ordered Al₀.₅Ga₀.₅P in P4̄m2, no. 115
functional: PET-OMAD-S (machine-learned potential)
volume per atom: 20.3 Å³/atom

La2 Mo1 O6 in Ccce, no. 68
functional: r2SCAN
ρ: 5.78 g/cc
cohesive energy: 6.57 eV per atom

Ti1 Zn3 in Fm3̄m, no. 225
functional: PBEsol
lowest ω_opt(Γ) (< 0 if imaginary): 160.1 cm⁻¹
λep: 0.268
average distance an electron travels between collisions at 300 K: 7.991 nm

Ba1 S3 Zn2 in Pmn2₁, no. 31
functional: r2SCAN
ρ: 4.15 g/cc
ΔE vs. competing phases: 144 meV atom⁻¹
cohesive energy: 3.62 eV per atom

As2 Pa1 in P4/nmm, no. 129
functional: r2SCAN
volume per atom: 21.8 Å³/atom
observed: volume = 21.33 Å³/atom (diffraction)

Mo1 Ta1, (010) film, slab thickness ca. 14 Å, Miller indices {110} in the underlying cubic lattice, W substitution at the outermost Ta positions
functional: PBE
mean density of states in a window of roughly ±0.2 eV centred on EF: 0.660 states/eV per atom

c-BAs
functional: PBE
ΔEf: -0.01 eV per atom

Li2PdGe in Fm-3m
functional: r2SCAN
ρ: 6.00 g/cc
ΔE vs. competing phases: 172 meV atom⁻¹
cohesive energy: 3.16 eV per atom
density of states at the Fermi level: 0.30 per eV per atom

Cu1 Ni4 Si3 Y1 in Cmcm, no. 63
functional: r2SCAN
ρ: 6.40 g/cc
ΔE vs. competing phases: 50 meV atom⁻¹
cohesive energy: 5.13 eV per atom
density of states at the Fermi level: 0.55 per eV per atom

Co1 Fe1 Ni6 in Cmmm, no. 65
functional: MEAM (force field)
lowest ω_opt(Γ) (< 0 if imaginary): 144.8 cm⁻¹

As3 Be2 Li2 Lu1 in R3̄m, no. 166
functional: r2SCAN+rVV10
calculated E_gap: 0.06 eV

GaAl2As3 in I-4m2
functional: PBEsol
lowest ω_opt(Γ) (< 0 if imaginary): 78.08 cm⁻¹
average lattice thermal conductivity at 300 K: 35.68 W/m·K
κL (⊥ c, 300 K): 39.50 W/m·K
orientation-averaged phonon thermal conductivity at 300 K for isotopically pure material: 36.01 W/m·K

Mn1 Na2 O6 Te1 in R3, no. 146
functional: a learned potential, Reuss's bound at 300 K, on a structure that the potential relaxed and DFT didn't
MLIP-predicted bulk modulus (Reuss average) at 300 K: 77.8 GPa

Hf1 N3 Ti2 in P3̄m1, no. 164, cell parameters taken from HfZr₂N₃
functional: PBEsol
average nearest-neighbor distance ⟨dNN⟩: 2.249 Å
average of the 6 shortest interatomic distances from the Ti site: 2.261 Å

Al1 Ge2 Nb12 Sb1 in Fm3̄, no. 202
functional: r2SCAN
magnetic moment per atom: 0.00 μB/atom

As1 Bi1 O4 in P4̄m2, no. 115, cell parameters taken from BiVO₄
functional: PBE
average nearest-neighbor distance ⟨dNN⟩: 2.033 Å
average of the 4 shortest interatomic distances from the As site: 1.913 Å